First-principles data

When ZrRuP (P-62m) is measured, the Debye temperature is 345 K (calorimetric, low-temperature specific heat). With r2SCAN, we obtain for h-zirconium ruthenium phosphide [P6̄2m] (remark: metallic, and in good metals electrons carry most of the heat) a ratio of bulk modulus to shear modulus of 2.35, a speed of sound (longitudinal) of 6.57 km s⁻¹, a transverse speed of sound of 3.43 km s⁻¹, a mean sound speed of 3.84 km s⁻¹, a ΘD of 461 K and a κL,min of 1.2 W/(m K).
With PBEsol, we obtain for K₂NaSc₃Se₆ [Cm] a one-third of the trace of the high-frequency dielectric tensor of 6.926 and a long-wavelength index of refraction (isotropic average) of 2.632.